First-principles data

According to r2SCAN+rVV10, KGaTe$_2$ [I4/mcm] has a compression modulus of 23 GPa.
At the SevenNet-l3i5 (machine-learned potential) level, CdZn$_5$Se$_4$Te$_2$ [P31m] shows a compression modulus of 50 GPa.
According to DFT-HSE06, Ag$_3$Au$_5$ [Amm2] has a compression modulus of 122 GPa.
At the SevenNet-l3i5 (machine-learned potential) level, KRbAuBr3F [Pm] shows a compression modulus of 8 GPa.
At the AM05 level, SrCa$_2$P$_2$ [P$\bar{3}$m1] shows a compression modulus of 42 GPa.
At the DFT-r2SCAN level, BeB$_2$C$_2$ [Pmmn] shows a compression modulus of 202 GPa.
At the r2SCAN+rVV10 level, Mg$_2$SnSiAs$_4$ [I$\bar{4}$] shows a compression modulus of 61 GPa.
According to PET-OMat-S (machine-learned potential), MgSnN2 [I41/amd] has a compression modulus of 146 GPa.
According to DFT-PBEsol, Sr$_2$TaNO$_3$ [Cmcm] has a compression modulus of 138 GPa.
According to DFT-r2SCAN, Fe$_6$Ni$_5$Ga [Immm] has a compression modulus of 187 GPa.
According to DFT-r2SCAN, Sm$_2$Cu$_2$In [P4/mbm] has a compression modulus of 73 GPa.
At the r2SCAN+D3(BJ) level, Sr$_2$SI$_2$ [C2/m] shows a compression modulus of 19 GPa.
At the DFT-PBEsol level, BaSr$_2$Tl$_3$Sn$_3$H$_3$ [R3] shows a compression modulus of 36 GPa.
According to DFT-r2SCAN, Mn$_2$GeO$_4$ [I$\bar{4}$2d] has a compression modulus of 105 GPa. Experiment gives Mn2GeO4 (olivine, Pnma) a bulk modulus of 123 GPa (powder, 300 K, high-pressure synchrotron x-ray diffraction).
At the r2SCAN+rVV10 level, Ga(NO$_2$)(NO$_3$)$_4$ [C2] shows a compression modulus of 20 GPa.
At the r2SCAN+rVV10 level, Ag2CuSnSe3S [#8] shows a compression modulus of 62 GPa.
According to DFT-r2SCAN, Sm$_4$Mg$_7$Ge$_6$ [C2/m] has a compression modulus of 66 GPa.
At the DFT-r2SCAN level, alpha-ZnAl$_2$S$_4$ shows a compression modulus of 95 GPa.
At the DFT-r2SCAN level, Ti2SbO2 [I4/mmm] shows a compression modulus of 112 GPa.
According to r2SCAN+rVV10, NiPdTaTe$_3$ [P2$_1$/m] has a compression modulus of 36 GPa.
According to DFT-r2SCAN, YPtCu$_4$ [F$\bar{4}$3m] has a compression modulus of 144 GPa.
At the DFT-r2SCAN level, Sc$_3$Fe$_3$GaGe$_2$ [P$\bar{6}$2m] shows a compression modulus of 107 GPa.
At the DFT-r2SCAN level, VO$_2$ [I4/m] shows a compression modulus of 147 GPa. Experimentally, VO2 (monoclinic M1, P21/c) has a bulk modulus of 213 GPa (300 K, high-pressure powder XRD).
At the DFT-r2SCAN level, Zr3GaC [Cmcm] shows a compression modulus of 140 GPa.